Calculated properties

| formula | space group | functional | formation enthalpy [eV atom⁻¹] | expt. |
|---|---|---|---|---|
| cubic TaIrGe | F-43m, No. 216 | r²SCAN | -0.72 | - |
| monoclinic Sc8Fe2Rh | C2/m, No. 12 | r²SCAN | -0.10 | - |
| BaBiO2F | P21/m | r²SCAN | -2.49 | - |
| tetragonal HgS | P4_2/mnm, No. 136 | MS0 | -0.12 | HgS (cinnabar, P3121): formation enthalpy -13.9 kcal/mol (298 K) |
| tetragonal Ti2Ni2Ir2ZnAl | P-4m2, No. 115 | r²SCAN | -0.73 | - |
| antifluorite Li2S | Fm-3m | vdW-DF2 | -1.57 | formation enthalpy -440 kJ/mol (298 K, thermochemical tables) |
| Zn2HfTiN4 | P2/m | PET-OMat-S (machine-learned potential) | -0.85 | - |
| orthorhombic Zr3Re2OsSi2B | Amm2, No. 38 | r²SCAN | -0.79 | - |